Calculated properties

Within HSE06 hybrid DFT, monoclinic KCuBr₂F (P2₁/m, no. 11) is found to have a calculated direct band gap of 2.20 eV. InAlS3 (Cmc21) (at 300 K) was studied in r2SCAN+rVV10, where its median phonon group velocity (heat-carrying modes, κ_max direction) equals 2.2 km/s and its median τ of heat-carrying phonons along the κ_max direction equals 21 ps. Within r2SCAN+rVV10, BiThNSe2 (P4/nmm) is found to have a Th 5f orbital occupancy per atom of 0.7, a thorium 5f band centre (filled states only, valence band top at zero) of -1.34 eV, a N 2p orbital occupancy per atom of 3.8, a nitrogen 2p band centre (filled states only, valence band top at zero) of -1.66 eV, a Se 4p orbital occupancy per atom of 4.6 and a selenium 4p band centre (filled states only, valence band top at zero) of -2.39 eV. monoclinic Rb₂Ag₂ThO₄ (C2/m, no. 12) was studied in DFT-LDA, where its effective mass of electrons equals 0.60 m0. LiH (Fm-3m) (on the r2SCAN structure) was studied in DD-r2SCANH, where its calculated Eg equals 5.13 eV. Cu-site Sm in 2H-CuAlO2 (#194) was studied in HSE06 hybrid DFT (remark: further charges may be stable; 4f levels left out), where its (2+/+) thermodynamic transition level above the valence band edge equals 2.26 eV, its (2+/+) thermodynamic transition level below the conduction band edge equals 1.23 eV, its (+/0) thermodynamic transition level above the valence band edge equals 2.90 eV and its (+/0) thermodynamic transition level below the conduction band edge equals 0.59 eV. Within r2SCAN+rVV10, BaAg2Te2 (P-3m1) is found to have an E_above_hull of 36 meV per atom, a cohesive energy of 3.60 eV atom⁻¹, a mass density of 6.57 g/cc and a formation enthalpy with spin-orbit coupling of -0.874 eV atom⁻¹. Within r2SCAN meta-GGA, LiBa2TiO6 (Fm-3m) (on the lattice of LiBa2RuO6) is found to have a spin polarization P close to the Fermi level of -100 %. monoclinic Ba₂InGe₂ (C2/m, no. 12) was studied in r2SCAN meta-GGA, where its ΔEf equals -0.60 eV atom⁻¹. C24H22Cl2N4O6 (P-1) was studied in r2SCAN+rVV10 shifted to the HSE06 gap, where its real part of the refractive index at 589 nm with the electric field 28° off the a axis equals 1.69, its refractive index at 4° from [001] at a wavelength of 589 nm equals 1.88 and its refractive index n at 16° from [010] (λ = 589 nm) equals 2.17. tetragonal Rh₅Zn (P4/mmm, no. 123) (+2.4% (001) biaxial strain) was studied in r2SCAN meta-GGA, where its volume equals 13.9 Å^3/atom. Within N12-SX, a two-dimensional (2D) nanosheet of scandium sesquiselenide is found to have a calculated smallest valence-to-conduction band gap at the same k-point of 2.959 eV. orthorhombic BiMgF₅ (Immm, no. 71) was studied in r2SCAN meta-GGA, where its density-of-states mass of conduction electrons equals 2.4 m0, its NC (300 K) equals 9.2e+19 cm^-3, its energy separation between the two lowest conduction bands equals 2.95 eV, its effective mass of a hole (m*h) equals 2.9 m0, its hole density-of-states effective mass equals 9.3 m0 and its valence band effective density of states Nv at room temperature equals 7.1e+20 cm^-3. Within r2SCAN meta-GGA, rhombohedral ZrTi₆N₇ (R3̄, no. 148) (spin-orbit: if heavy) is found to have a logarithmic average phonon frequency ω_log in r2SCAN, including any spin-orbit correction of 32.9 meV, a clean-limit λL (r2SCAN, SOC-corrected where applicable) of 48 nm, an intrinsic coherence length ξ0 (r²SCAN, SOC-corrected where applicable) of 88 nm, a spread of the SC gap Δ(k) over the FS (r2SCAN, incl. any SOC correction) of 32 %, a r2SCAN λ⟨ω²⟩ with spin-orbit correction where applied of 998 meV² and a thermodynamic critical field μ₀H_c(T = 0 K) of 60 mT. Within r2SCAN shifted to the HSE06 gap, orthorhombic SrF₃ (Cmcm, no. 63) is found to have an index of refraction for a-polarized light (589 nm) of 1.47, a RI at 589 nm (along b) of 2.38 and a real part of the refractive index for E ∥ c at 589 nm of 1.87. Measurements on C28H14Cl2N4 (P-1) find a volume of 11.19 Å³/atom (274 K, diffraction). Within r2SCAN+rVV10, triclinic C₂₈H₁₄Cl₂N₄ (P1̄, no. 2) is found to have a volume of 10.5 Å^3/atom. Within r2SCAN meta-GGA, orthorhombic Ru₃GaAl₂ (Cmmm, no. 65) is found to have a T_lum (film thickness 10 nm) of 62 %, a width of the hyperbolic region of 0.00 eV and an average interband ε₂ between 800 and 2500 nm of 8.5. monoclinic BaInNbO₅ (C2/c, no. 15) was studied in r2SCAN meta-GGA, where its E_above_hull equals 108 meV per atom, its cohesive energy equals 5.79 eV atom⁻¹ and its mass density equals 5.62 g/cc. orthorhombic Hf₄IrPt₃ (Pmm2, no. 25) was studied in r2SCAN meta-GGA, where its interband contribution to ε2 at 0.5 eV equals 64, its interband contribution to ε2 at 0.75 eV equals 55, its interband contribution to ε2 at 1 eV equals 48, its interband contribution to ε2 at 1.25 eV equals 30, its interband contribution to ε2 at 1.5 eV equals 22 and its interband contribution to ε2 at 2 eV equals 15. Within r2SCAN+rVV10, tetragonal VTe₄ (P4/nbm, no. 125) is found to have a shear modulus of 15.7 GPa, a Young's modulus of 41.3 GPa, a Poisson's coefficient ν of 0.32, a mass density of 6.57 g/cc, a bulk modulus of 28.2 GPa and an A^U of 22. Within HSE06 hybrid DFT, monoclinic LuWO₄Cl (C2/m, no. 12) is found to have a calculated direct band gap of 4.89 eV, a calculated band gap with SOC of 4.50 eV and a calculated lowest direct energy gap with spin–orbit effects of 4.86 eV. A chemically disordered alloy of Nb₀.₇₅Tb₀.₂₅B₂ (P6/mmm, no. 191) was studied in r2SCAN meta-GGA, where its volume equals 9.8 Å^3/atom. rhombohedral Ti₂Se₃ (R3̄c, no. 167) (+0.5% (0001) biaxial strain) was studied in r2SCAN meta-GGA, where its frequency of the lowest Γ-point optical mode (negative values denote imaginary frequencies) equals 86.15 cm^-1. Within r2SCAN with HSE06 band edges, a Cl substitutional on O (Cl_O) in monoclinic Ca₄Nb₂O₉ (P2₁/c, no. 14) (4e site (0.17, 0.17, 0.55)) (remark: further charges may be stable) is found to have an emission bandwidth at room temperature for hole capture by a center of charge 0 of 0.67 eV.